With r²SCAN, we obtain for MgTi2 (#63) a cell volume per atom of 18.8 Å³ per atom.
Calculations on K2NaV3F12 (R-3) with HSE06 yield a theoretical bandgap of 3.23 eV.
With PBEsol, we obtain for Al3GaS4Te2 (#8) a polycrystalline transverse sound velocity of 2.369 km s⁻¹ and a θ_D from elastic constants of 266.7 K.
Calculations on LaRhPdSb2 (P4/nmm) with r²SCAN yield a worst-axis resistivity scaling figure of merit ρ_0 × λ of 38.4 ×10⁻¹⁶ Ω m².
Calculations on RhTeI (#11) with r2SCAN+rVV10 yield an effective mass of holes in a direction inclined at 18° to [10−1] of 0.82 m₀, a hole effective mass along [010] of 0.85 m₀ and a hole mass 23° off the ab-plane normal of 1.8 m₀.
With r²SCAN, we obtain for PtGaCrO6 (#102) (temp. 600 K) a cubic anharmonicity of the forces at classical thermal amplitudes as a percentage of the harmonic term of 18, a four-phonon percentage of the total scattering rate of heat-carrying phonons of 6 and an off-diagonal contribution to lattice thermal conductivity in percent of 5.
Experiment gives LiF (Fm-3m) a formation enthalpy of -611.9 kJ/mol (rock-salt, 298 K). With r²SCAN, we obtain for lithium fluoride a ΔH_f of -3.17 eV atom⁻¹.
With r²SCAN, we obtain for Sr2Ir2InSn3 (#8) a ΔH_f of -0.59 eV atom⁻¹.
In experiments on Ag3AsO4 (P-43n), the optical gap is 1.55 eV (from a Tauc plot for direct transitions, at an unstated temperature, by diffuse reflectance, on a powder). Calculations on substitutional S on the O site (2-fold site) in silver orthoarsenate (#2) (1/16 substitution) with r²SCAN yield a theoretical widest DOS gap near the Fermi level E_F of 0.374 eV and a theoretical ε(lowest unoccupied) − ε(highest occupied) of 0.374 eV.
Calculations on Zr4Se2Te3S3 (#8) with LAK (remark: doubtful: it includes the strain energy of another functional's geometry) yield a ΔH_f of -1.39 eV atom⁻¹.
Calculations on LaSeS (#14) with r²SCAN yield a stiffness matrix element C46 of 1.9 GPa.
Calculations on Rb2BaInAs2 (#26) with r2SCAN+rVV10 yield an average Bader charge of Rb of 0.70 e, an average Bader charge of Ba of 1.29 e, an average Bader charge of In of 0.18 e and an average Bader charge of As of -1.43 e.
With r²SCAN, we obtain for Ca2CoAl4Ge2 (I4/mmm) a ħω_ph at 50% of cumulative ρ(77 K) of 18 meV.
With r²SCAN, we obtain for La3Au2Ga9 (Immm) a mean La Bader volume of 22.3 Å3, a mean Au Bader volume of 24.3 Å3 and a mean Ga Bader volume of 19.1 Å3.
With r2SCAN+rVV10, we obtain for C4H6CuN6S2 (#14) a mean Cu Bader volume of 11.8 Å3, a mean C Bader volume of 8.0 Å3, a mean N Bader volume of 13.8 Å3, a mean H Bader volume of 4.1 Å3 and a mean S Bader volume of 26.9 Å3.
When TiC (Fm-3m) is measured, the C44 is 177 GPa (single crystal). Calculations on rock-salt titanium monocarbide (#225) with vdW-DF3-opt2 yield an elastic stiffness c33 of 546 GPa, an elastic stiffness c44 of 172 GPa and an elastic stiffness c66 of 172 GPa.